Computed values

Nb4FeP(100) slab in P4/mcc / RPBE / energy of hydrogen adsorption with the revised Perdew–Burke–Ernzerhof (RPBE) functional -0.68 eV
calcite-type chromium orthoborate, ferromagnetically ordered / GGA-PBEsol / volume 9 A^3/atom [observed: CrBO3 (R-3c): volume 8.59 Å³/atom (diffraction)]
rock-salt SnAs in Fm-3m / GGA-PBEsol / unit-cell edge length a 5.712 Å / density 6.901 g/cm³ / average distance from each atom to its closest neighbor 2.856 Å [observed: a = 5.692 Å (cubic)]
La2PI in P-3m1 / r2SCAN meta-GGA / volume 32 A^3/atom
Al2CF2 in P3m1 / the Bethe-Salpeter equation (on r2SCAN's bands) / BSE binding energy of the lowest singlet exciton 0.336 eV / exciton singlet–triplet splitting 16.8 meV
Rh2CoAl in Fm-3m / r2SCAN meta-GGA / calculated VBM–CBM gap 0.0 eV
CuAu-ordered InGaP2 in P-4m2, -1% biaxial strain in the (001) plane / DFT-LDA / calculated smallest direct gap 0.997 eV [observed: unstrained Ga0.5In0.5P (alloy, F-43m): band gap 1.9 eV (298 K, direct, random alloy (disordered Ga/In))]
magnesium germanium nitride in R-3m / GGA-PBE / hole eff. mass (directional harmonic avg.) 0.689 m0
In3PAsSb(100) slab in Imm2, 6.6 Å slab / SevenNet-0 (machine-learned potential) / surface energy γ 0.4 J m-2
GeSc3SbSe7 in P3m1 / rVV10 / formation enthalpy -1.1 eV/atom
Na3AuSe2 in R-3c / r2SCAN+rVV10 / density 4.65 g/cm³ / energy above the lowest-energy combination of other phases -31 meV atom⁻¹ / E_coh 3.10 eV/atom
CsCl-type TaMo / GGA-PBE / formation enthalpy -0.2 eV/atom
HfAg2 in I4/mmm / GGA-PBEsol / total magnetic moment per atom 0.0 μB/atom
LuCuSi in P6_3mc / PBEsol, Reuss's bound at 300 K / Reuss-averaged bulk modulus at 300 K (PBEsol) 97.7 GPa
Na2CrO4 in Cmcm / r2SCAN+U / total magnetic moment per atom 0.0 μB/atom
Rh3Pb7 in Im-3m / r2SCAN meta-GGA / density 12.31 g/cm³ / energy above the lowest-energy combination of other phases 7 meV atom⁻¹ / E_coh 3.71 eV/atom / D(EF) 0.69 per eV per atom
zinc-blende GaSb in F-43m / PBE0 / calculated VBM–CBM gap 1.6 eV [observed: band gap 0.72 eV (sphalerite, at Γ)]
cubic diamond (carbon), (001) plane strained biaxially by -1% / GGA-PBEsol / E_strain 4.341 meV atom⁻¹ / mean in-plane stress σ∥ (positive = tensile) -12.17 GPa
calcite-type cadmium(II) carbonate, (10-10) plane strained biaxially by -2.4% / GGA-PBE / calculated VBM–CBM gap 2.7 eV
KLaHgSe3 in R3m / r2SCAN+rVV10 / formation enthalpy -1.4 eV/atom
defect chalcopyrite cadmium aluminum sulfide in I-4 / HSEsol / calculated VBM–CBM gap 3.9 eV [observed: band gap 3.82 eV (single crystal, 295 K, transmittance and reflectance)]
ZrTi3N2 in Amm2 / r2SCAN meta-GGA / lowest zone-centre optic mode frequency (negative when imaginary) 75.33 cm^-1
TaNb2P3 in P-6m2 / GGA-PBE / polycrystalline shear modulus in the Voigt-Reuss-Hill approximation 118.8 GPa / modulus of elasticity (Hill average) 295.1 GPa / elastic constant C11 274.2 GPa / elastic constant C12 110.0 GPa / elastic constant C13 146.7 GPa / elastic constant C33 401.3 GPa
CsRbLi2Si4 in Imma / HSE06 hybrid DFT / calculated VBM–CBM gap 1.3 eV